We ran r2SCAN on tetragonal Hf$_2$NbAu [P4/mmm] and found that its ε$_2$^inter(0.5 eV) is 57, its ε$_2$^inter(0.75 eV) is 42, its ε$_2$^inter(1 eV) is 42, its ε$_2$^inter(1.25 eV) is 26, its ε$_2$^inter(1.5 eV) is 18 and its ε$_2$^inter(2 eV) is 18.
We ran r2SCAN on tetragonal TiNbPd$_2$ [P4/mmm] and found that its compression modulus is 186 GPa.
We ran r2SCAN+rVV10 on zircon-type HfSiO$_4$(110) grown on tetragonal FeF$_2$(101) and found that its separation work is 1.40 J/m2, its closest atomic contact across the interface is 1.94 Å and its interface dipole is 1.21 eV.
When C8H12N6NiO6 [P21/c] is calculated with r2SCAN+rVV10, the volume per atom is 9.7 Å3/atom.
We ran r2SCAN on orthorhombic CuPdPtSe$_4$ [Imma] and found that its Re ε$_r$ at 633 nm wavelength is 5.2 and its Im(ε) at 633 nm is 18.
When a Ta-on-Nb antisite defect ($\mathrm{Ta_{Nb}}$) in rhombohedral ordered LiTa$_{0.125}$Nb$_{0.875}$O$_3$ [R3] (Wyck. 9b, frac. coords. 0.0 0.5 0.28) is calculated with r2SCAN with HSE06 band edges (remark: further charges may be stable; Its formation energy is below zero at every Fermi level, so either the crystal takes up this defect in bulk, or a competing phase that would limit it isn't listed), the emission bandwidth at room temperature for electron capture by a center of charge +4 is 0.97 eV.
We ran r2SCAN on trigonal Ta$_3$CrGa$_2$C$_2$ [P3m1] and found that its N(E$_F$) is 0.36 per eV per atom.
We ran r2SCAN+rVV10 on orthorhombic Al$_4$CO$_4$(110) grown on hexagonal MoTe$_2$(0001) and found that its separation work is 0.285 J/m2, its closest atomic contact across the interface is 2.82 Å and its interface dipole is 0.518 eV.
When rhombohedral Au$_4$InP$_{10}$ [R3m] is calculated with r2SCAN, the N(E$_F$) is 0.32 per eV per atom.
When trigonal ZnMn$_2$O$_6$ [P-31m] is calculated with HSE06, the largest magnitude of the magnetisation integrated over one Mn-centred atomic sphere is 2.62 Bohr magnetons and the largest magnitude of the magnetisation integrated over one O-centred atomic sphere is 0.32 Bohr magnetons.
When monoclinic KNaLiBr$_3$ [P2$_1$/m] is calculated with r2SCAN+rVV10, the mean Bader basin volume V$_{Bader}$ of K is 21.8 Å3, the mean Bader basin volume V$_{Bader}$ of Na is 9.6 Å3, the mean Bader basin volume V$_{Bader}$ of Li is 3.7 Å3 and the mean Bader basin volume V$_{Bader}$ of Br is 43.7 Å3.
We ran r2SCAN on orthorhombic La$_3$Zn$_2$Ge$_2$ [Immm] and found that its log-log slope of magnetic moment versus volume is 0.01 and its bulk modulus (K) is 64.4 GPa.
We ran r2SCAN on tetragonal SrAg$_2$V$_4$O$_{12}$ (111) [P4/nbm] (terminated by 2 O (out of 3 O) over half a plane of Ag, 2 O, O (out of 3 O) and 4 V) and found that its height of occupied surface states above the valence-band maximum (VBM) is 0.18 eV and its directionally averaged tensile surface stress is 0.1 N/m.
We ran r2SCAN on orthorhombic La$_2$IrPtZn$_4$ [Amm2] and found that its C44 is 27.1 GPa, its C55 is 30.8 GPa and its C66 is 61.8 GPa.
When trigonal CeGdGa$_2$I$_2$ [P3m1] is calculated with r2SCAN+rVV10, the N(E$_F$) is 0.073 per eV per atom.
When orthorhombic Al$_2$NP [Pmn2$_1$] ((001) in-plane biaxial strain of +1.5%) is calculated with TPSS, the theoretical E$_g$^dir is 0.286 eV.
We ran r2SCAN+rVV10 on the (110) surface of AgCuZnGeTe4 [No. 82] (outermost layer a half-occupied layer of Te, subsurface AgCuTe2) and found that its work function Φ is 5.18 eV.
When tetragonal RhPd$_2$Sn [P4/mmm] is calculated with optB88-vdW, the theoretical band-gap energy is 0.00 eV.
We ran PBEsol on Se substituting for F (site 2 of 3) in BaBOF3 [P21/c] (1 in 24) and found that its theoretical largest gap near E$_F$ is 4.265 eV and its theoretical gap between the highest occupied and lowest unoccupied levels is 0.062 eV.
We ran AM05 on post-perovskite CaIrO$_3$ and found that its compression modulus is 170 GPa. Experiment gives it a bulk modulus of 181 GPa (single crystal, single-crystal compression to 8 GPa).
When α-Li$_2$O(111) grown on cubic ZnAl$_2$O$_4$(111) is calculated with r2SCAN+rVV10, the closest atomic contact across the interface is 1.71 Å.
We ran r2SCAN on tetragonal Be$_2$Am$_2$SiO$_7$ [P-42$_1$m] and found that its 6d orbital population per Am atom (occupied states) is 1.1, its normalized first moment of the occupied Am 6d projected density of states about the VBM is -4.50 eV, its 5f orbital population per Am atom (occupied states) is 6.2, its normalized first moment of the occupied Am 5f projected density of states about the VBM is -0.55 eV, its 3p orbital population per Si atom (occupied states) is 0.9 and its normalized first moment of the occupied Si 3p projected density of states about the VBM is -6.49 eV.
We ran r2SCAN on monoclinic NbW$_6$ [C2/m] and found that its theoretical band-gap energy is 0.00 eV.
When triclinic ordered Al$_{0.25}$Ga$_{0.75}$P$_{0.5}$As$_{0.5}$ [P-1] is calculated with GFN1-xTB (tight binding), the volume per atom is 24.0 Å3/atom.